According to PET-OMat-S (machine-learned potential), PdCo3 (space group Pm-3m) (remark: without LO-TO splitting) has a highest zone-center phonon frequency of 236 cm⁻¹. At the r2SCAN meta-GGA level, α-titanium (space group #194) (P = 9 GPa) (remark: without LO-TO splitting) shows a highest zone-center phonon frequency of 212 cm⁻¹. At the r²SCAN+rVV10 level, Ca2CdP2 (space group Cmc21) (remark: without LO-TO splitting) shows a highest zone-center phonon frequency of 300 cm⁻¹. At the GGA-PBEsol level, K$_2$BiSbS$_4$ (space group #12) (remark: without LO-TO splitting) shows a highest zone-center phonon frequency of 253 cm⁻¹. According to r2SCAN meta-GGA, calcium pyrovanadate (space group #12) (remark: without LO-TO splitting) has a highest zone-center phonon frequency of 934 cm⁻¹. According to PET-OMat-S (machine-learned potential), HfN (space group P63/mmc) (remark: without LO-TO splitting) has a highest zone-center phonon frequency of 631 cm⁻¹. According to GGA-PBEsol, potassium fluoride (space group #225) (under biaxial strain of +3% in the (001) plane) (remark: without LO-TO splitting) has a highest zone-center phonon frequency of 204 cm⁻¹. Experimentally, unstrained KF (Fm-3m) has a highest zone-centre phonon of 185.8 cm⁻¹. According to EAM (force field), MoAg$_2$ (space group #71) (remark: without LO-TO splitting) has a highest zone-center phonon frequency of 170 cm⁻¹. According to GGA-PBEsol, Hf$_2$N$_2$S (space group #164) (P = 9 GPa) (remark: without LO-TO splitting) has a highest zone-center phonon frequency of 664 cm⁻¹. According to GGA-PBE, HfSiC$_2$ (space group #160) (remark: without LO-TO splitting) has a highest zone-center phonon frequency of 764 cm⁻¹. At the GGA-PBEsol level, double perovskite barium zinc tungstate (P = 2 GPa) (remark: without LO-TO splitting) shows a highest zone-center phonon frequency of 822 cm⁻¹. As measured, Ba2ZnWO6 (Fm-3m) at ambient pressure has a highest zone-centre phonon of 822 cm⁻¹ (powder, Raman). At the PET-OMat-S+D3(BJ) (machine-learned potential) level, 2H-tin disulfide (under biaxial strain of +1% in the (0001) plane) (remark: without LO-TO splitting) shows a highest zone-center phonon frequency of 329 cm⁻¹. In the lab, unstrained SnS2 (P-3m1) shows a highest zone-centre phonon of 339 cm⁻¹ (single crystal, room-temperature far-infrared reflectivity).